Formula	Symmetry	Case	Method	Volume [Å³/atom]	observed
zinc-blende InN	-	uniaxial strain ∥ [111]: -1.2%	r2SCAN	15.6	unstrained InN (P63mc): volume = 15.39 Å³/atom (diffraction)
TiNbW2Ru4Co8	I4mm	-	PBEsol	12.2	-
MgCr7(SO4)12	P1, #1	-	r²SCAN+U	12.4	-
Ca4MgZn3Ge4	Imm2	-	SevenNet-0 (machine-learned potential)	22.0	-